{"formula": "tetragonal BaVNiP2 (barium vanadium nickel phosphide)", "sg": "I-4m2", "case": "under biaxial strain of -0.8% in the (110) plane", "xc": "PBEsol+DMFT", "γ [mJ/(mol K²)]": 27.810}
{"formula": "monoclinic ZnSiP", "sg": "Cm", "xc": "r2SCAN+rVV10", "S_vib(50 K) [J/(mol K)]": 9.6, "S_vib(100 K) [J/(mol K)]": 26.7, "S_vib(200 K) [J/(mol K)]": 57.6, "S_vib(298 K) [J/(mol K)]": 81.6, "S_vib(600 K) [J/(mol K)]": 129.9, "S_vib(1000 K) [J/(mol K)]": 167.1}
{"formula": "tetragonal CsMg4As3 (cesium magnesium arsenide)", "sg": "P4/mmm", "xc": "DFT (PBEsol)", "lowest zone-center optical phonon frequency (negative if imaginary) [cm^-1]": 37.73, "isotropically averaged linear thermal expansion coefficient (TEC) at 300 K [×10⁻⁶ K⁻¹]": 21.24, "mode-averaged Grüneisen parameter at T = 300 K": 1.178, "CP(T = 300 K) [J/(mol K)]": 190.56, "entropy at 298.15 K [J/(mol K)]": 281.36}
{"formula": "amorphous cobalt-hafnium-niobium (67 at.% Co, 20 at.% Hf and 13 at.% Nb)", "xc": "DFT (r2SCAN)", "remark": "a learned potential made the glass", "vibrational entropy (300 K) [k_B per atom]": 4.05, "energy of zero-point motion [meV/atom]": 31.1}
{"formula": "Hf3Rh4Zn", "sg": "P4/mmm", "xc": "DFT (r2SCAN)", "ΔE_hull [meV/atom]": 58, "E_coh per atom [eV/atom]": 6.16, "N(EF) [per eV per atom]": 0.61, "Sommerfeld constant without mass enhancement [mJ/(mol K²)]": 11.44, "calculated density [g/cm^3]": 12.92, "E_form (SOC) [eV/atom]": -0.872}
{"formula": "orthorhombic intermetallic Ba2SrCa7", "sg": "Cmmm", "xc": "DFT (r2SCAN)", "ΔE_hull [meV/atom]": 78, "E_coh per atom [eV/atom]": 1.97, "N(EF) [per eV per atom]": 0.74, "Sommerfeld constant without mass enhancement [mJ/(mol K²)]": 17.4, "calculated density [g/cm^3]": 2.15}
{"formula": "Yb8Ge3Sb5", "sg": "I4/mmm", "xc": "r2SCAN+rVV10", "ΔE_hull [meV/atom]": 5, "E_coh per atom [eV/atom]": 3.84, "N(EF) [per eV per atom]": 1.64, "Sommerfeld constant without mass enhancement [mJ/(mol K²)]": 61.8, "calculated density [g/cm^3]": 8.71}
{"formula": "MnIr4Al3", "sg": "Pmmm", "xc": "DFT (r2SCAN)", "ΔE_hull [meV/atom]": 6, "E_coh per atom [eV/atom]": 6.22, "N(EF) [per eV per atom]": 0.22, "Sommerfeld constant without mass enhancement [mJ/(mol K²)]": 4.24, "calculated density [g/cm^3]": 13.85, "E_form (SOC) [eV/atom]": -0.883}
{"formula": "rhombohedral intermetallic Sc4RhPd2Zn", "sg": "R-3m", "xc": "DFT (r2SCAN)", "ΔE_hull [meV/atom]": 13, "E_coh per atom [eV/atom]": 4.72, "N(EF) [per eV per atom]": 0.56, "Sommerfeld constant without mass enhancement [mJ/(mol K²)]": 10.64, "calculated density [g/cm^3]": 6.58}
{"formula": "Cs3NaMo2O8", "sg": "P-3m1", "xc": "DFT (r2SCAN)", "Cv(50 K) [J/(mol K)]": 122, "Cv(100 K) [J/(mol K)]": 189, "Cv(200 K) [J/(mol K)]": 251, "Cv(298 K) [J/(mol K)]": 283, "Cv(600 K) [J/(mol K)]": 325, "Cv(1000 K) [J/(mol K)]": 340, "lab value": "heat capacity = 296.2 J/(mol K) for Cs3NaMo2O8 (glaserite type, powder, 298 K, thermal-relaxation calorimetry)"}
{"formula": "SrP2O6", "sg": "P21/c", "xc": "DFT (r2SCAN)", "S_vib(50 K) [J/(mol K)]": 15.3, "S_vib(100 K) [J/(mol K)]": 47.7, "S_vib(200 K) [J/(mol K)]": 110.7, "S_vib(298 K) [J/(mol K)]": 162.0, "S_vib(600 K) [J/(mol K)]": 280.8, "S_vib(1000 K) [J/(mol K)]": 384.3}
{"formula": "orthorhombic LaY3V4O16 (lanthanum yttrium vanadium oxide)", "sg": "C222", "xc": "DFT (r2SCAN)", "Cv(50 K) [J/(mol K)]": 67, "Cv(100 K) [J/(mol K)]": 202, "Cv(200 K) [J/(mol K)]": 362, "Cv(298 K) [J/(mol K)]": 444, "Cv(600 K) [J/(mol K)]": 545, "Cv(1000 K) [J/(mol K)]": 576}
{"formula": "cubic intermetallic IrRhIn2", "sg": "Fm-3m", "case": "(1 1 0) surface plane, 6.8 Å slab", "xc": "PBEsol+DMFT", "γ [mJ/(mol K²)]": 5.524}
{"formula": "PrFeGe2", "sg": "Cmcm", "xc": "PBEsol+DMFT", "γ [mJ/(mol K²)]": 7.696}
{"formula": "hexagonal intermetallic SrPt3Bi3", "sg": "P6_3/m", "xc": "r2SCAN+rVV10", "ΔE_hull [meV/atom]": 68, "E_coh per atom [eV/atom]": 4.47, "N(EF) [per eV per atom]": 0.71, "Sommerfeld constant without mass enhancement [mJ/(mol K²)]": 11.76, "calculated density [g/cm^3]": 12.19, "E_form (SOC) [eV/atom]": -0.390}
{"formula": "tetragonal intermetallic V14MoRu", "sg": "P4/mmm", "xc": "DFT (r2SCAN)", "ΔE_hull [meV/atom]": 13, "E_coh per atom [eV/atom]": 4.95, "N(EF) [per eV per atom]": 1.32, "Sommerfeld constant without mass enhancement [mJ/(mol K²)]": 49.9, "calculated density [g/cm^3]": 7.06}